DFT results

Calculations on LaHfSbO6 (space group P-31c) with r2SCAN yield a calculated direct band gap of 4.48 eV and a calculated Eg (with SOC) of 4.36 eV.

Calculations on B2 CaO with PBE0 yield a calculated direct band gap of 5.57 eV, a calculated density of 3.79 g/cc and a ΔE vs. competing phases of 499 meV per atom. When CaO (Fm-3m) is measured, the density is 3.32 g/cm³ (theoretical density). When CaO (phase not stated) is measured, the smallest direct gap is 6.88 eV (2 K, at X).

Calculations on Tl₂PtAs₄Se₈ (space group P-1, triclinic) with HSE06 yield a calculated direct band gap of 1.70 eV and a calculated Eg (with SOC) of 1.39 eV.

Calculations on Cd(PF6)Cl (space group P1) with HSE06 yield a calculated direct band gap of 5.08 eV and a calculated Eg (with SOC) of 5.01 eV.

With HSE06, we obtain for C₁₀H₁₀ClNO₃ (space group P-1, triclinic) a calculated direct band gap of 3.19 eV and a calculated Eg (with SOC) of 3.17 eV.

Calculations on MnGeO3 (space group Pbca) with HSE06 yield a calculated direct band gap of 2.87 eV.

With r²SCAN+rVV10, we obtain for EuYbI4 (space group P2/m) a calculated direct band gap of 0.61 eV and a calculated Eg (with SOC) of 0.11 eV.

Calculations on C10H10Cl4CuN2S (space group P-1) with HSE06 yield a calculated direct band gap of 2.98 eV.

Calculations on the strontium calcium chromium fluoride SrCaCrF₇ (space group Pnma, orthorhombic) with HSE06 yield a calculated direct band gap of 5.94 eV.

Calculations on Dy2HfS5 (space group Pnma) with r2SCAN (remark: 4f levels left out) yield a calculated direct band gap of 1.52 eV, a calculated Eg (with SOC) of 1.47 eV and a calculated spin-orbit-corrected direct band-gap energy of 1.47 eV.

With HSE06, we obtain for cubic GeTe a calculated direct band gap of 0.49 eV.

Calculations on low-temperature Li₃AsO₄ with r²SCANh yield a calculated direct band gap of 6.42 eV, a calculated Eg (with SOC) of 6.29 eV, a calculated density of 3.23 g/cc and a ΔE vs. competing phases of -148 meV per atom. Measurements on Li3AsO4 (Pmn21) find a density of 3.07 g/cm³ (orthorhombic, 288 K).

With HSE06, we obtain for Rb₄SiSe₄ (space group P4₂/nmc, tetragonal) a calculated direct band gap of 3.17 eV and a calculated Eg (with SOC) of 3.11 eV.

With r2SCAN, we obtain for the sodium thallium barium oxide NaTlBaO₃ (space group C2/c, monoclinic) a calculated direct band gap of 1.58 eV and a calculated Eg (with SOC) of 1.57 eV.

With r²SCAN+rVV10, we obtain for the barium beryllium zirconium sulfide Ba₂BeZrS₅ (space group Cmc2₁, orthorhombic) a calculated direct band gap of 1.35 eV.

Calculations on epidote (Ca₂FeAl₂Si₃O₁₂(OH)) with HSE06 yield a calculated direct band gap of 3.75 eV.

With r2SCAN, we obtain for CsSr(N₃)₃ (space group C2/c, monoclinic) a calculated direct band gap of 4.33 eV.

Calculations on the silver tantalum oxide Ag₂Ta₄O₁₁ (space group R-3c, rhombohedral) with r²SCANh yield a calculated direct band gap of 3.89 eV, a calculated Eg (with SOC) of 3.79 eV, a calculated density of 9.05 g/cc and a ΔE vs. competing phases of -15 meV per atom. When Ag2Ta4O11 (R-3c) is measured, the band gap is 3.9 eV (powder).

Calculations on spinel HgCr₂O₄ with HSE06 yield a calculated direct band gap of 3.09 eV and a calculated Eg (with SOC) of 2.43 eV.

Calculations on LiSrRhH6 (space group F-43m) with HSE06 yield a calculated direct band gap of 4.63 eV, a calculated Eg (with SOC) of 4.21 eV and a calculated spin-orbit-corrected direct band-gap energy of 4.57 eV.

With HSE06, we obtain for the uranium hafnium telluride UHfTe₄ (space group P2/m, monoclinic) a calculated direct band gap of 0.87 eV.

With HSE06, we obtain for Cd2GeSiP4 (space group I-4) a calculated direct band gap of 2.08 eV.

With HSE06, we obtain for MgAl₂Se₂S₂ (space group R-3m, rhombohedral) a calculated direct band gap of 3.24 eV.

Calculations on perovskite CeLuO₃ with HSE06 yield a calculated direct band gap of 4.07 eV.